Computed values

Calculations on C on P's site next to a vacancy of In in zinc-blende InP [F-43m] with HSE06 (remark: C_P–v_In(0) can rearrange into a lower defect; C_P–v_In can rearrange into a lower defect; v_In can rearrange into a lower defect) yield an E_b (E_F = E_v + E_g/2, positive if bound) of 1.12 eV. With r2SCAN, we obtain for dilute Ge-site B (B_Ge) in orthorhombic scandium monogermanide (ScGe) [Cmcm, orthorhombic] (remark: with a chemical potential of -0.61 eV for the replaced atom) a solution enthalpy referenced to the pure solute element of 0.68 eV. With PBEsol, we obtain for cubic FeW3 [Fm-3m, cubic] a magnetic moment of 0.46 Bohr magnetons per atom. Calculations on IrO2 [P42/mnm] (+1% uniaxial strain along [100]) with PBEsol yield an atomic volume of 10.5 Å³/atom. Experimentally, unstrained IrO2 (P42/mnm) has a volume of 10.68 Å³/atom (diffraction). Calculations on the (101) face of tetragonal Ba7Bi3O2 [I4/mmm, tetragonal] (terminated by half a layer of Ba, with BaO beneath) with r2SCAN+rVV10 yield an isotropic surface stress f (tensile positive) of 0.4 N/m. With r2SCAN+rVV10, we obtain for CsAg3ZrSe4 [P-43m] an atomic volume of 32.3 Å³/atom. Calculations on NbV4W [F-43m] with r2SCAN yield a ΔE_f of -0.08 eV atom⁻¹. With optB88-vdW, we obtain for monoclinic NaHTe [P2_1/m, monoclinic] an atomic volume of 23.8 Å³/atom. Calculations on orthorhombic V12Ga3As [Pmmm, orthorhombic] with r2SCAN yield a ρ of 6.91 g/cm3. Calculations on cubic ordered Hf0.25Ti0.75C [Pm-3m, cubic] with r2SCAN yield a hyperbolic window width ΔE of 0.00 eV, a CIELAB chroma of 1, a lightness in CIE L*a*b* colour space of 74, a CIELAB red–green component of 0.00, a CIELAB b* of 1 and a lowest plasma energy ħω_p over all polarisations of 3.43 eV. Calculations on monoclinic RbNp(SO4)2 [P2_1/c, monoclinic] with r2SCAN yield a magnetization of 0.27 T. Calculations on F at an interstitial site (F_i) in monoclinic IGZO (InGaZnO4) [P2/m, monoclinic] (ordered alloy structure) with PBE0 (remark: F_i(+1) can rearrange into a lower defect; F_i can rearrange into a lower defect) yield a transition level ε(+1/+2) measured from the VBM of 0.41 eV and a transition level ε(0/+1) measured from the VBM of 0.80 eV. Calculations on triclinic Rb2B10O14(OH)4·H2O [P-1, triclinic] with r2SCAN yield a hole effective mass along a direction 19° from [110] of 8.6 m₀, a hole effective mass along a direction 15° from [1−10] of 14 m₀ and a hole effective mass m_h* at 18° from the (001) normal of 23 m₀. Calculations on triclinic CaBi6V4O20 [P-1, triclinic] with r2SCAN yield a dE_g/dP of -67.6 meV/GPa, a computed bandgap volume deformation potential α_V of 3.32 eV and a bulk modulus of 49.1 GPa. Calculations on Ag2MnInS4 [I-4] (at 300 K) with r2SCAN yield a frequency at 50% cumulative lattice thermal conductivity for 100 nm grains of 30 1/cm and a frequency at 90% cumulative lattice thermal conductivity for 100 nm grains of 75 1/cm. Calculations on trigonal TlCdRhCl6 [P312, trigonal] (under biaxial strain of +1% in the (10-10) plane) with PET-OMAD-S (machine-learned potential) yield a lowest q = 0 optical phonon frequency ν_opt (minus sign if imaginary) of 24.20 1/cm.